Q: What does revPBE+D3 give for CdCl2-type nickel diiodide (remark: D3 may have made this false)?
A: The spin moment per Ni atom is 1.21 Bohr magnetons.
In experiments on it, the ordered moment is 1.6 μB (for Ni, 4.2 K, neutron diffraction).

Q: What does B3LYP give for Ni$_2$VGa in Fm-3m?
A: The spin moment per Ni atom is 0.07 Bohr magnetons and the spin moment per V atom is 0.41 Bohr magnetons.

Q: What does AM05 give for gamma-dinickel orthosilicate?
A: The spin moment per Ni atom is 1.52 Bohr magnetons.
Experimentally, Ni2SiO4 (Pnma) has an ordered moment of 2.03 μB (for Ni, 2 K, neutron powder diffraction).